| Formula | Space group | Functional | Result | measured |
|---|---|---|---|---|
| Y2VPO8 | #119 | r2SCAN | average linear thermal expansion coefficient at 300 K 4.104 ppm/°C; in-plane (⊥ c) coefficient of linear thermal expansion at 300 K 3.272 ppm/°C; αc at 300 K 5.768 ppm/°C; Gruneisen gamma at 300 K 0.751; molar heat capacity at constant pressure and 300 K 210.0 J/(mol K); entropy at 298.15 K 205.8 J/(mol K) | - |
| CaCN2 | #166 | r2SCAN | average linear thermal expansion coefficient at 300 K 8.810 ppm/°C; Gruneisen gamma at 300 K 0.964; molar heat capacity at constant pressure and 300 K 68.20 J/(mol K); entropy at 298.15 K 69.40 J/(mol K) | heat capacity 83.2 J/(mol K) (F5_1, 298 K), standard entropy 81.6 J/(mol K) (F5_1, 298 K) |
| Sc3AlB8 | #191 | PET-OMAD-S (machine-learned potential) | average linear thermal expansion coefficient at 300 K 7.984 ppm/°C; Gruneisen gamma at 300 K 1.492; molar heat capacity at constant pressure and 300 K 193.0 J/(mol K); entropy at 298.15 K 135.8 J/(mol K) | - |
| B2 NiAl | #221 | PET-OMAD-S (machine-learned potential) | average linear thermal expansion coefficient at 300 K 14.29 ppm/°C; Gruneisen gamma at 300 K 2.108; molar heat capacity at constant pressure and 300 K 45.96 J/(mol K); entropy at 298.15 K 52.84 J/(mol K) | linear thermal expansion coefficient 15 10⁻⁶/K, heat capacity 45.9 J/(mol K) (300 K), standard entropy 54.1 J/(mol K) (cubic, 298 K) |
| MgCN2 | #12 | PBEsol | average linear thermal expansion coefficient at 300 K 10.88 ppm/°C; Gruneisen gamma at 300 K 1.234; molar heat capacity at constant pressure and 300 K 65.68 J/(mol K); entropy at 298.15 K 56.60 J/(mol K) | - |
| antiperovskite Mg3NBi | - | r2SCAN | average linear thermal expansion coefficient at 300 K 14.01 ppm/°C; Gruneisen gamma at 300 K 1.603; molar heat capacity at constant pressure and 300 K 111.65 J/(mol K); entropy at 298.15 K 132.35 J/(mol K) | - |
| FeRuSi2 | #123 | PBEsol | average linear thermal expansion coefficient at 300 K 8.699 ppm/°C; Gruneisen gamma at 300 K 2.162; molar heat capacity at constant pressure and 300 K 88.68 J/(mol K); entropy at 298.15 K 89.56 J/(mol K) | - |
| BaHg | #221 | PBEsol | average linear thermal expansion coefficient at 300 K 21.32 ppm/°C; Gruneisen gamma at 300 K 1.525; molar heat capacity at constant pressure and 300 K 52.00 J/(mol K); entropy at 298.15 K 119.00 J/(mol K) | - |